When a free-standing 2D crystal of Bi2Te2Se in R-3m (1 ML) is calculated with PBE+D3(BJ), the energy of cleavage is 0.43 J m-2.
We ran DFT-r2SCAN on PbGeTa2S4 in P-3m1 and found that its ΔEf is -0.89 eV/atom.
We ran B3PW91 on α-GeTe in R3m ((0001) in-plane biaxial strain of -2.4%) and found that its calculated minimum vertical band gap is 1.521 eV.
When TiSn2SiO8 in P3m1 is calculated with AM05, the CBM effective mass is 0.73 m_0.
When Cs3TlF6 in Fm-3m is calculated with DFT-HSE06, the cell volume per atom is 24.6 Å3/atom. When Cs3TlF6 (I4/mmm) is measured, the volume is 22.22 Å³/atom (diffraction).
We ran mBJ on BaThS3 in Pnma and found that its calculated minimum direct gap minus fundamental gap with the modified Becke–Johnson potential is 0.06 eV.
When ordered In0.75Ga0.25Se in P2_1/m is calculated with PET-OMat-S+D3(BJ) (machine-learned potential), the bulk modulus B0 is 29 GPa.
When HfS2 in P6_3/mmc is calculated with r2SCAN+rVV10, the ΔEf is -1.56 eV/atom.